r2SCAN+U gives La3 Mg1 O12 Ti4 [P1, #1] a bulk modulus B of 169 GPa. r2SCAN predicts that W2Co6Al3Cu [I4mm] has a bulk modulus B of 232 GPa. r2SCAN+U gives Ba1 Fe1 O10 Si4 [P4/ncc, #130] a bulk modulus B of 89 GPa. In experiments on it, the bulk modulus is 62 GPa (gillespite I (tetragonal), single crystal, isothermal, static compression). r2SCAN gives YMg4Pd [Cmcm] a bulk modulus B of 50 GPa. r2SCAN gives As1 Cl2 Pr3 S5 [Cc, #9] a bulk modulus B of 57 GPa. r2SCAN gives Ag2 Rh1 Sr6 [P2₁/c, #14] a bulk modulus B of 20 GPa. r2SCAN gives La1 Ni4 O12 Sb3 [P1, #1] a bulk modulus B of 125 GPa. r2SCAN gives bunsenite (NiO) a bulk modulus B of 218 GPa. Experimentally, it has a bulk modulus of 170.4 GPa (rhombohedrally distorted rock salt, single crystal, single-crystal x-ray diffraction under pressure).